Computed values

| Compound | Space group | Case | measured | Functional | Remark | Magnetic moment per atom [μB per atom] |
|---|---|---|---|---|---|---|
| EuSb2Zn2 | P-3m1, trigonal | - | saturation moment per atom = 1.318 μB (trigonal, single crystal, in a saturating field, 1.72 K, SQUID magnetisation) | GGA-PBEsol | - | 1.39 |
| Na2UBr6 | Fm-3m | - | - | PBEsol+SOC | - | 0.18 |
| CrFeSi | Cmmm, orthorhombic | - | - | r2SCAN meta-GGA | - | 0.00 |
| hexagonal zinc metatitanate | - | - | - | HSE06 hybrid DFT | - | 0.00 |
| GaHf5Mn4 | P4/mmm, tetragonal | - | - | HISS | - | 0.71 |
| CuV2O6 (copper metavanadate) | Amm2, orthorhombic | - | - | GGA-PBEsol | - | 0.11 |
| Mn2Sc2Se5 | I4/mmm | - | - | r²SCAN+rVV10 | the magnetic order is undecided | 0.06 |
| Li3PtGe2 | P-3m1 | - | - | r2SCAN meta-GGA | - | 0.00 |
| Ga4NaSb3Sn | P-43m, cubic | - | - | r²SCAN+rVV10 | - | 0.00 |
| Ag2Ba8Rh3 | C2/m, monoclinic | - | - | r2SCAN meta-GGA | - | 0.05 |
| C6CrSi4W | P3m1, trigonal | (0001)-plane biaxial strain: +2.4% | - | AM05 | - | 0.16 |
| Li3GaF6 (lithium hexafluorogallate) | Ia-3, cubic | - | - | r²SCAN+rVV10 | - | 0.00 |
| Ru2Sc7Se2 | Imm2, orthorhombic | - | - | r2SCAN meta-GGA | - | 0.05 |
| N2Ta3 | R-3m, rhombohedral | - | - | r²SCAN+rVV10 | - | 0.00 |
| AuCo3InNi | P-6m2, hexagonal | - | - | DFT-LDA | - | 0.77 |
| Hf2MoO7 | Cc, monoclinic | - | - | r²SCAN+rVV10 | - | 0.00 |
| AgFeSnSe4 | Imma | - | - | r2SCAN meta-GGA | - | 0.14 |
| Ga16In8N23P | Pm, monoclinic | - | - | HSE06 hybrid DFT | - | 0.00 |
| Co3Zn4 | I4/mmm | - | - | r2SCAN meta-GGA | - | 0.71 |
| FeSn2Ta6 | P-62m, hexagonal | - | - | r2SCAN meta-GGA | - | 0.00 |
| MnCrF5 | C2/c | - | - | r²SCAN+U | the magnetic order is undecided | 1.14 |
| FeNbPt2 | P4/mmm, tetragonal | - | - | GGA-PBEsol | - | 0.23 |
| Co5Pt | Amm2, orthorhombic | - | - | r2SCAN meta-GGA | - | 1.60 |
| ordered YNi2In0.5Ga1.5 | P-4m2, tetragonal | - | - | r2SCAN meta-GGA | - | 0.00 |